Values from experiment

Q: What conventional cell volume has been measured for DyMo6S8 (rhombohedral, R-3, Z = 3, hexagonal axes)?
A: 806 Å³.

Task: give the experimental result for Gd5Si4 (Pnma, 36 atoms per cell, diffraction).
Answer: conventional cell volume 851 Å³

Task: give the experimental result for LuPdSn (Fe2P type, P-62m, 9 atoms per cell).
Answer: conventional cell volume 185 Å³

Q: What conventional cell volume has been measured for MgTa2O6 (trirutile, P42/mnm, 18 atoms per cell)?
A: 205 Å³.

Task: give the experimental result for LaRu4P12 (filled skutterudite, Im-3, Z = 2).
Answer: conventional cell volume 524 Å³

Task: give the experimental result for CeLiBi2 (tetragonal CeTX2 type, P4/nmm, Z = 2, 10 K, neutron powder diffraction).
Answer: conventional cell volume 217 Å³

Task: give the experimental result for PtSb2 (cubic, Pa-3, Z = 4).
Answer: conventional cell volume 266 Å³

Task: give the experimental result for C23H16 (P21, Z = 2, 100 K, diffraction).
Answer: conventional cell volume 756 Å³

Q: What conventional cell volume has been measured for CsPb2Cl5 (I4/mcm, 32 atoms per cell, powder XRD)?
A: 976 Å³.

Task: give the experimental result for MnO (NaCl type, Fm-3m, Z = 4, 298 K).
Answer: conventional cell volume 88 Å³

Task: give the experimental result for Pr5B2C5 (P4/ncc, Z = 4, 293 K, diffraction).
Answer: conventional cell volume 783 Å³

Task: give the experimental result for Co (P63/mmc, 2 atoms per cell).
Answer: conventional cell volume 22 Å³

Q: What conventional cell volume has been measured for GeNiPd (PbFCl type, P4/nmm, Z = 2, X-ray diffraction)?
A: 81 Å³.

Q: What conventional cell volume has been measured for NdTa3O9 (P21/m, 26 atoms per cell, diffraction)?
A: 333 Å³.

Q: What conventional cell volume has been measured for Zr2Cu (I4/mmm, Z = 2, X-ray powder diffraction)?
A: 116 Å³.

Q: What conventional cell volume has been measured for As4S5 (P21/m, 18 atoms per cell, diffraction)?
A: 453 Å³.

Task: give the experimental result for Nb (bcc, Im-3m, 2 atoms per cell).
Answer: conventional cell volume 36 Å³

Task: give the experimental result for LiH4C4SO6F3 (P21/c, 76 atoms per cell, 110 K, diffraction).
Answer: conventional cell volume 856 Å³

Task: give the experimental result for Na4(AlSiO4)3Cl (sodalite, P-43n, Z = 2).
Answer: conventional cell volume 703 Å³

Q: What conventional cell volume has been measured for FeSb2 (marcasite, Pnnm, 6 atoms per cell, X-ray diffraction)?
A: 122 Å³.

Q: What conventional cell volume has been measured for Na2Ti3Cl8 (R-3m, hexagonal axes, 39 atoms per cell, diffraction)?
A: 944 Å³.

Task: give the experimental result for AgH8C6BrN2 (P21/c, 72 atoms per cell, 293 K, diffraction).
Answer: conventional cell volume 817 Å³

Task: give the experimental result for BaO (cubic, Fm-3m, Z = 4).
Answer: conventional cell volume 170 Å³

Q: What conventional cell volume has been measured for Sr3ZnCoO6 (K4CdCl6 type, R-3c, hexagonal axes, Z = 6)?
A: 860 Å³.